First-principles data

crystal, space group, case, method, result, lab value
CsAgCl2, I-4m2, -, r2SCAN, net spin moment 0.0 μB per atom, -
CsAg2H3, P6/mmm, -, r2SCAN, volume per atom 21 Å³/atom, -
brownmillerite Ca2Al2O5, -, -, r2SCAN, G 85 GPa; tensile modulus 217 GPa, -
CuAlGe2As4, I-4, -, r2SCAN+rVV10, mass density 5.07 g/cm^3; energy above the convex hull of competing phases 4 meV per atom; cohesive energy Ec 3.72 eV/atom, -
LiPd, P-6m2, -, PBEsol, "density of states N(E) averaged over approximately EF ± 0.2 eV 0.329 states/eV per atom; average Fermi velocity 7.525 10⁵ m/s; Drude plasma energy ħω_p averaged over directions 6.323 eV; bare in-plane plasma frequency ωp,ab 7.349 eV; c-axis unscreened plasma energy 3.457 eV; ρ × λ (directional average) 10.29 10⁻¹⁶ Ω m²", -
Yb2GaGe2, P4/mbm, -, r2SCAN, mass density 8.81 g/cm^3; energy above the convex hull of competing phases 44 meV per atom; cohesive energy Ec 3.62 eV/atom; DOS(EF) 0.80 per eV per atom, -
Hg3(BF4)F, P1, -, optB86b-vdW, formation energy -1.9 eV/atom, -
WP, P-6m2, no spin, r2SCAN, formation energy -0.4 eV/atom, -
VI3, P-1, -, r2SCAN+U+rVV10, mass density 5.09 g/cm^3; energy above the convex hull of competing phases -5 meV per atom, VI3 (phase not stated): density = 5.21 g/cm³ (298 K)
LiAsF6, R-3, on the lattice of LiPF6, HSE06@PBE, computed VBM–CBM gap 7.9 eV, -
CsAu, Pm-3m, +1.2% biaxial strain in the (110) plane, SevenNet-0 (machine-learned potential), volume per atom 42 Å³/atom, unstrained CsAu (Pm-3m): volume = 38.71 Å³/atom (diffraction)
SnSO3, R-3, -, r2SCANh, computed min. direct gap 4.24 eV; mass density 3.34 g/cm^3; energy above the convex hull of competing phases 264 meV per atom, -